Simulation summary

r2SCAN+rVV10 run on HfTaMoSe6 (P3) finished: volume per atom = 23.0 Å^3/atom
r2SCAN run on A15 Ti3Ir (Pm-3n), +1% uniaxial strain along [001] finished: volume per atom = 15.6 Å^3/atom; vs lab value: unstrained Ti3Ir (Pm-3n): volume 15.64 Å³/atom (diffraction)
r2SCAN+U run on orthorhombic BaCoPO4F (No. 19) finished: volume per atom = 13.2 Å^3/atom; vs lab value: volume 13.10 Å³/atom (120 K, diffraction)
optB86b-vdW run on trigonal TaSn2S3Te3 (No. 156) finished: volume per atom = 25.4 Å^3/atom
r2SCAN+rVV10 run on GaSiS3 (P-31m) finished: volume per atom = 19.9 Å^3/atom
r2SCAN+rVV10 run on K3Ho3PaS8 (R-3m) finished: volume per atom = 27.1 Å^3/atom
r2SCAN run on AcBS3 (Pna21) finished: volume per atom = 22.9 Å^3/atom
r2SCAN run on monoclinic strontium oxide (SrO2) (No. 5) finished: volume per atom = 15.0 Å^3/atom; vs lab value: SrO2 (I4/mmm): volume 13.76 Å³/atom (diffraction)